{"formula": "monoclinic Ta₂Pd₄Pt", "sg": "C2/m, no. 12", "xc": "r²SCAN", "remark": "metallic, and in good metals electrons carry most of the heat", "bulk over shear modulus": 2.84, "longitudinal sound speed [km/s]": 4.80, "transverse sound speed [km/s]": 2.35, "mean sound speed [km/s]": 2.64, "Debye temperature [K]": 315, "minimum lattice thermal conductivity [W/(m K)]": 0.85}
{"formula": "Ca2SnS4", "sg": "Cmmm", "xc": "the RPA on two polymorphs", "correction by the RPA to the energy above the start [meV per atom]": 0.0, "energy above the start by the RPA [meV per atom]": 0.0, "lowering by the RPA of the energy above the start [meV per atom]": 0.0}
{"formula": "orthorhombic Cd₃SeS₂", "sg": "Fdd2, no. 43", "case": "point defect F_Se", "xc": "r²SCAN+rVV10 with HSE06 band edges", "remark": "further charges may be stable", "transition level above valence band (+1/-1) [eV]": 1.85, "transition level below conduction band (+1/-1) [eV]": 0.04}
{"formula": "monoclinic Al₃InS₆", "sg": "Cm, no. 8", "case": "+1% (001) biaxial strain", "xc": "r²SCAN", "energy relative to the unstrained cell [meV/atom]": 1.235, "mean in-plane stress, positive in tension [GPa]": 0.761}
{"formula": "orthorhombic Tb₃GaO₆", "sg": "Cmc2₁, no. 36", "xc": "r²SCAN", "mean Bader basin volume (Tb) [Å³]": 13.8, "mean Bader basin volume (Ga) [Å³]": 9.3, "mean Bader basin volume (O) [Å³]": 13.9}
{"formula": "trigonal V₂MnCo₃", "sg": "P3̄m1, no. 164", "xc": "r²SCAN+rVV10", "largest atomic moment [μB]": 3.31, "magnetisation [T]": 1.29, "size of the spin polarisation at Fermi level [%]": 79, "lead of parallel spins over the best other order [meV per magnetic atom]": 55}
{"formula": "orthorhombic BaSi", "sg": "Cmcm, no. 63", "xc": "HSE06+SOC", "undoped Seebeck coefficient (a, 300 K) [μV/K]": 4, "undoped Seebeck coefficient (a, 600 K) [μV/K]": 7, "undoped Seebeck coefficient (a, 900 K) [μV/K]": 6, "undoped Seebeck coefficient (b, 300 K) [μV/K]": -36, "undoped Seebeck coefficient (b, 600 K) [μV/K]": -72, "undoped Seebeck coefficient (b, 900 K) [μV/K]": -101}
{"formula": "K2PtSeS", "sg": "Imm2", "xc": "HSE06", "computed band gap [eV]": 2.21}
{"formula": "tetragonal Ni₆AlSi", "sg": "P4/mmm, no. 123", "xc": "r²SCAN+SOC", "spin magnetisation [T]": 0.17}
{"formula": "Nb₃Si₂(111) contact on K₂O(110)", "xc": "r²SCAN+rVV10 with HSE06 band edges", "remark": "this method failed a lab check: a barrier's change between two metals on one substrate", "electron barrier [eV]": 0.748, "hole barrier [eV]": 2.47}
{"formula": "monoclinic Ba₃Sc₂Ge₄O₁₄", "sg": "C2, no. 5", "xc": "r²SCAN", "remark": "signs depend on the cell's orientation", "piezoelectric strain coefficient (d34) [pC/N]": 2.1, "piezoelectric strain coefficient (d36) [pC/N]": 4.0}
{"formula": "orthorhombic InNbO₄", "sg": "Cmcm, no. 63", "xc": "r²SCAN", "volume [Å³/atom]": 14.8, "experiment": "InNbO4 (P2/c): volume 11.96 Å³/atom (diffraction)"}